Calculated properties

formula & symmetry & case & method & remark & result & experiment \\
\hline
InLa$_{2}$MgN & P4/mmm, no. 123 & - & HSE & - & calculated bandgap energy 0.00 eV & - \\
Ag (111)/1L PtSe$_{2}$ contact & - & - & r²SCAN+rVV10 & - & unrelaxed work of adhesion 0.886 J/m^2; sheet-to-surface distance 2.56 Å; contact work function 4.41 eV & - \\
AlAuTe$_{2}$ & I$\bar{4}$2d, no. 122 & temperature: 600, bands: hse06, carriers: holes, doping: 19 & AMSET without the carriers' screening of phonons (r²SCAN's bands fitted to HSE06's, with spin-orbit coupling) & - & S (AMSET, p = 10¹⁹ cm⁻³, T = 600 K) 333 uV/K; p-type PF_max (AMSET, 600 K) 13.2 μW/(cm K²); p-type PF_max (AMSET, best axis, 600 K) 14.6 μW/(cm K²); thermoelectric power factor (PF) anisotropy ratio, best/worst axis, with hole doping optimized for the best axis (AMSET, T = 600 K) 1.3; p-type zT_max at 600 K for an assumed κ$_{lat}$ 0.46 & - \\
InLa$_{2}$Zn$_{5}$ & Cmcm, no. 63 & - & r²SCAN & - & optical dielectric constant (real part, 633 nm) -2.1; imaginary relative permittivity (2nk) at 633 nm 20 & - \\
HgCd2Te2Se & Cmc21 & Cd vacancy & r²SCAN+rVV10 with HSE06 band edges & further charges may be stable & trap level E$_{t}$ − E$_{v}$ (0/2+) 0.10 eV; trap depth E$_{c}$ − E$_{t}$ (0/2+) 0.91 eV; trap level E$_{t}$ − E$_{v}$ (2-/0) 0.46 eV; trap depth E$_{c}$ − E$_{t}$ (2-/0) 0.55 eV & - \\
AgCl$_{6}$PdTl$_{2}$ & I4/m, no. 87 & - & r²SCAN+rVV10 & - & site-projected magnetic moment of Pd 0.49 Bohr magnetons & - \\
CuC$_{12}$N$_{4}$H$_{8}$Br$_{2}$ & P$\bar{1}$, no. 2 & - & r²SCAN+rVV10 & - & n(H 1s) per atom summed over filled states 0.7; DOS-weighted average of E − E$_{VBM}$ over occupied H 1s states -6.60 eV; n(Br 4p) per atom summed over filled states 5.6; DOS-weighted average of E − E$_{VBM}$ over occupied Br 4p states -1.18 eV & - \\
CdP$_{2}$ & I4$_{1}$22, no. 98 & at 300 K & r²SCAN & - & phononic part of the thermal conductivity 5.2 W/m·K; monoisotopic lattice thermal conductivity 5.3 W/m·K; phonon thermal conductivity for a grain size of 100 nm 2.7 W/m·K; thermal diffusivity due to phonons 3.2 mm²/s; ρc_v 1.63 MJ/(m³ K); heat-capacity-weighted anharmonic phonon linewidth as a percentage of frequency 1.6 & CdP2 (P43212): thermal conductivity = 15 W/(m K) (single crystal, 300 K) \\
Ag$_{2}$LaPd$_{5}$ & I4/mmm, no. 139 & - & r²SCAN & - & reflectivity at 450 nm 50 %; reflectivity at 550 nm 55 %; reflectivity at 633 nm 57 %; reflectivity at 650 nm 57 % & - \\
Mg$_{41}$Nd$_{5}$ & I4/m, no. 87 & - & r²SCAN & - & volume per atom 24.2 A^3/atom & - \\
Ni$_{2}$Si$_{2}$Th(001) surface & I4/mmm, no. 139 & terminated by half a layer of Th over Si & r²SCAN & - & γ$_{surf}$ 1.99 J/m^2 & - \\
La$_{4}$Te$_{3}$ & C2/m, no. 12 & - & r²SCAN+rVV10 & - & plasma frequency 2.39 eV; root mean square (RMS) electron velocity on the Fermi surface 3.47 ×10⁵ m/s; resistivity–mean free path product (ρλ) 33.1 ×10⁻¹⁶ Ω m²; min. plasma freq. 2.09 eV; largest intraband plasma frequency 2.55 eV; best-axis ρλ 29.3 ×10⁻¹⁶ Ω m² & - \\